r2SCAN+U run on KIn2NpI6 in R3 finished: total magnetic moment per atom = 0.40 μB per atom
r2SCAN run on SrAu₄GaAl₈ in P4mm finished: resistivity × MFP, worst axis = 38.1 ×10⁻¹⁶ Ω m²
r2SCAN run on Fe₃Pt₄In in Pmmm finished: mean atomic volume = 14.8 A^3/atom
r2SCAN run on RbNa3Cu2As2 in Pm finished: electron effective mass m_e* along the b direction = 0.14 m_e, m_e* at 4° from the ab-plane normal = 0.35 m_e, conduction-band effective mass at 4° from the a axis = 0.53 m_e
HSE06 run on Fe₂V₂O₇ in C2/m finished: electronic contribution to the dielectric constant = 5.42, index of refraction (n) = 2.33, birefringence magnitude = 0.125, reflectance R (hν < E_g) = 0.159, electronic contribution to the polarizability = 19.2 Å³ per formula unit
GW (G0W0 from r2SCAN) run on Mg2B2O5 in P21/c finished: calculated direct band gap = 8.90 eV, quasiparticle weight at the valence band maximum = 0.81, CBM quasiparticle weight Z = 0.87
r2SCAN + SOC run on SrGa₂Se₄ in Cccm, holes finished: thermopower at 300 K for a doping level of 1e+18 cm⁻³ = 610 μV K⁻¹, thermopower at 300 K for a doping level of 1e+19 cm⁻³ = 413 μV K⁻¹, thermopower at 300 K for a doping level of 1e+20 cm⁻³ = 221 μV K⁻¹, thermopower at 300 K for a doping level of 1e+21 cm⁻³ = 63 μV K⁻¹
r2SCAN + SOC run on cubic double perovskite Sr₂AlTaO₆, electrons finished: (S²σ/τ)_max at T = 300 K = 9.1 ×10¹⁰ W/(m K² s), (S²σ/τ)_max at T = 600 K = 31 ×10¹⁰ W/(m K² s), (S²σ/τ)_max at T = 900 K = 53 ×10¹⁰ W/(m K² s)
r2SCAN+U run on Na₂MnO₂ in C2/c finished: bulk modulus B_0 = 65 GPa
r2SCAN run on Sr₂VN₃ in Cmcm finished: bulk modulus B_0 = 95 GPa
PBEsol run on ordered Mg₀.₂Cd₀.₈S in R3m (remark: doubtful) finished: direction-averaged optical dielectric constant = 5.838, mean long-wavelength refractive index = 2.416
r2SCAN run on ErCuAs₂ in P4/nmm finished: arsenic 4p band centre (filled states only, Fermi level at zero) = -3.37 eV
r2SCAN run on NdMgGa in P-62m finished: imaginary part of the dielectric constant due to interband transitions at 0.5 eV = 24, imaginary part of the dielectric constant due to interband transitions at 0.75 eV = 42, imaginary part of the dielectric constant due to interband transitions at 1 eV = 43, imaginary part of the dielectric constant due to interband transitions at 1.25 eV = 40, imaginary part of the dielectric constant due to interband transitions at 1.5 eV = 31, imaginary part of the dielectric constant due to interband transitions at 2 eV = 27
GFN1-xTB (tight binding) run on paraguanajuatite (Bi₂Se₃), -0.5% strain applied along the [112̄0] axis finished: mean atomic volume = 25.7 A^3/atom [experimental value: unstrained Bi2Se3 (R-3m): volume = 28.38 Å³/atom (diffraction)]
r2SCAN run on Ca₂HfTaP₄ in P2/m finished: mean atoms-in-molecules (AIM) charge on Ca = 1.40 e, mean atoms-in-molecules (AIM) charge on Hf = 1.92 e, mean atoms-in-molecules (AIM) charge on Ta = 1.72 e, mean atoms-in-molecules (AIM) charge on P = -1.61 e
PET-MAD-S 1.6 (machine-learned potential) run on HfTiMo2Si4 in Pm (remark: doubtful: it relaxed to a cell whose proportions differ from the given one's by over 8%) finished: lowest optical phonon frequency at Γ (imaginary shown as negative) = 137.8 cm⁻¹